Simulation summary

At the HSE06 level, Ag2CdSiS4 (space group Pc) shows a calculated band gap of 2.6 eV. As measured, Ag2CdSiS4 (Pmn21) has a band gap of 2.56 eV (powder, diffuse reflectance).
At the r²SCAN+U shifted to the HSE06 gap level, Er5Mo2O12 (space group C2) shows a refractive index at 589 nm (along c) of 2.14, a refractive index at 589 nm (nearly perpendicular to the bc plane) of 2.35 and a refractive index at 589 nm (at 3° from b) of 3.16.
According to PET-OMat-S (machine-learned potential), barium calcium tungstate (space group No. 12) (-1% axial strain in the [001] direction) has a volume of 15 Å³ per atom. Experiment gives unstrained Ba2CaWO6 (I4/m) a volume of 14.76 Å³/atom (diffraction).
According to r2SCAN, RhNi2Mg6 (space group No. 71) has a mean Bader charge (Mg) of 1.44 e, a mean Bader charge (Ni) of -2.45 e and a mean Bader charge (Rh) of -3.75 e.